Simulation summary

In experiments on LaAlO3 (R-3c), the C11 is 337 GPa (Brillouin scattering and ultrasound), the C12 is 151 GPa (Brillouin scattering and ultrasound) and the C13 is 93 GPa (Brillouin scattering and ultrasound). r2SCAN+rVV10 gives rhombohedral LaAlO3 an aggregate shear modulus of 113 GPa, a tensile modulus (isotropic) of 287 GPa, an isotropic Poisson's ratio of 0.267, a single-crystal elastic constant C11 of 362 GPa, a single-crystal elastic constant C12 of 141 GPa and a single-crystal elastic constant C13 of 107 GPa.
DFT (PBEsol) gives tetragonal CeCu2Si2 (space group I4/mmm) an aggregate shear modulus of 80.1 GPa, a tensile modulus (isotropic) of 199 GPa, an isotropic Poisson's ratio of 0.244, a single-crystal elastic constant C11 of 231 GPa, a single-crystal elastic constant C12 of 59.1 GPa and a single-crystal elastic constant C13 of 93.7 GPa.
PBE0 predicts that Bi2Ga4O9 (space group Pbam) has an aggregate shear modulus of 57.8 GPa, a tensile modulus (isotropic) of 146 GPa, an isotropic Poisson's ratio of 0.260, a single-crystal elastic constant C11 of 145 GPa, a single-crystal elastic constant C12 of 72.6 GPa and a single-crystal elastic constant C13 of 57.6 GPa.
Experimentally, HgTe (F-43m) has a shear modulus of 14.6 GPa (290 K, Hill average from single-crystal stiffnesses), a Young's modulus of 39.4 GPa (290 K, Hill average from single-crystal stiffnesses), a Poisson's ratio of 0.35 (290 K, Hill average from single-crystal stiffnesses), a C11 of 54.8 GPa (zincblende, 290 K) and a C12 of 36.76 GPa (single crystal, 290 K, ultrasonic). AM05 predicts that cubic HgTe (space group F-43m) has an aggregate shear modulus of 15.0 GPa, a tensile modulus (isotropic) of 39.8 GPa, an isotropic Poisson's ratio of 0.330, a single-crystal elastic constant C11 of 50.3 GPa, a single-crystal elastic constant C12 of 33.3 GPa and a single-crystal elastic constant C13 of 33.3 GPa.
B3LYP predicts that hexagonal CrH has an aggregate shear modulus of 59.1 GPa, a tensile modulus (isotropic) of 144 GPa, an isotropic Poisson's ratio of 0.217, a single-crystal elastic constant C11 of 184 GPa, a single-crystal elastic constant C12 of 51.1 GPa and a single-crystal elastic constant C13 of 39.1 GPa.
In the lab, Bi12TiO20 (I23) shows a C11 of 125 GPa (295 K) and a C12 of 28 GPa (295 K). BEEF-vdW predicts that sillenite Bi12TiO20 has an aggregate shear modulus of 26.4 GPa, a tensile modulus (isotropic) of 67.0 GPa, an isotropic Poisson's ratio of 0.269, a single-crystal elastic constant C11 of 102 GPa, a single-crystal elastic constant C12 of 21.5 GPa and a single-crystal elastic constant C13 of 21.5 GPa.
Experimentally, Al2O3 (R-3c) has a shear modulus of 163 GPa (trigonal, polycrystal, 293 K), a Young's modulus of 400 GPa (rhombohedral, ceramic, 293 K), a Poisson's ratio of 0.23 (99% Al2O3 ceramic), a C11 of 496.8 GPa (sapphire, single crystal, 293 K, synthetic, ultrasonic), a C12 of 163 GPa (corundum, single crystal, adiabatic) and a C13 of 111 GPa (corundum, single crystal, 293 K, ultrasonic). PBE0 predicts that α-Al2O3 (space group R-3c) has an aggregate shear modulus of 164 GPa, a tensile modulus (isotropic) of 405 GPa, an isotropic Poisson's ratio of 0.238, a single-crystal elastic constant C11 of 500 GPa, a single-crystal elastic constant C12 of 166 GPa and a single-crystal elastic constant C13 of 122 GPa.
optB86b-vdW predicts that B1 MgS has an aggregate shear modulus of 55.5 GPa, a tensile modulus (isotropic) of 134 GPa, an isotropic Poisson's ratio of 0.210, a single-crystal elastic constant C11 of 151 GPa, a single-crystal elastic constant C12 of 40.5 GPa and a single-crystal elastic constant C13 of 40.5 GPa.
B3LYP predicts that hausmannite (Mn3O4) has an aggregate shear modulus of 54.2 GPa, a tensile modulus (isotropic) of 143 GPa, an isotropic Poisson's ratio of 0.316, a single-crystal elastic constant C11 of 280 GPa, a single-crystal elastic constant C12 of 78.6 GPa and a single-crystal elastic constant C13 of 90.2 GPa.
SCAN predicts that C14 TiCr2 has an aggregate shear modulus of 73.0 GPa, a tensile modulus (isotropic) of 197 GPa, an isotropic Poisson's ratio of 0.349, a single-crystal elastic constant C11 of 340 GPa, a single-crystal elastic constant C12 of 157 GPa and a single-crystal elastic constant C13 of 162 GPa.
Experimentally, Ca5(PO4)3F (P63/m) has a shear modulus of 46.4 GPa (apatite, powder, natural mineral, isotropic compact, extrapolated from high pressure to full density, ultrasonic wave propagation), a Young's modulus of 120 GPa (apatite, powder, natural mineral, isotropic compact, extrapolated from high pressure to full density, ultrasonic wave propagation), a Poisson's ratio of 0.27 (fluorapatite, isotropic polycrystalline average), a C11 of 143.4 GPa (fluorapatite, single crystal, 298 K, natural crystal, ultrasonic pulse superposition), a C12 of 44.5 GPa (fluorapatite, sonic velocity) and a C13 of 56 GPa (fluorapatite, 298 K). r2SCAN+rVV10 gives hexagonal Ca5(PO4)3F (space group P63/m) an aggregate shear modulus of 46.0 GPa, a tensile modulus (isotropic) of 120 GPa, an isotropic Poisson's ratio of 0.300, a single-crystal elastic constant C11 of 160 GPa, a single-crystal elastic constant C12 of 54.5 GPa and a single-crystal elastic constant C13 of 68.2 GPa.
PBE+U predicts that h-LuMnO3 (space group P63cm) has an aggregate shear modulus of 72.4 GPa, a tensile modulus (isotropic) of 187 GPa, an isotropic Poisson's ratio of 0.295, a single-crystal elastic constant C11 of 212 GPa, a single-crystal elastic constant C12 of 106 GPa and a single-crystal elastic constant C13 of 112 GPa.
Measurements on GaAs (F-43m) find a shear modulus of 46.6 GPa, a Young's modulus of 118 GPa, a Poisson's ratio of 0.24, a C11 of 118.8 GPa (zinc blende) and a C12 of 53.5 GPa (cubic, single crystal, 298 K). PBE+D3 gives ZB GaAs an aggregate shear modulus of 42.5 GPa, a tensile modulus (isotropic) of 106 GPa, an isotropic Poisson's ratio of 0.241, a single-crystal elastic constant C11 of 107 GPa, a single-crystal elastic constant C12 of 48.3 GPa and a single-crystal elastic constant C13 of 48.3 GPa.
When GdAlO3 (Pnma) is measured, the shear modulus is 120 GPa (perovskite, isotropic aggregate). HSEsol gives GdAlO3 perovskite (space group Pnma) an aggregate shear modulus of 127 GPa, a tensile modulus (isotropic) of 318 GPa, an isotropic Poisson's ratio of 0.250, a single-crystal elastic constant C11 of 312 GPa, a single-crystal elastic constant C12 of 130 GPa and a single-crystal elastic constant C13 of 132 GPa.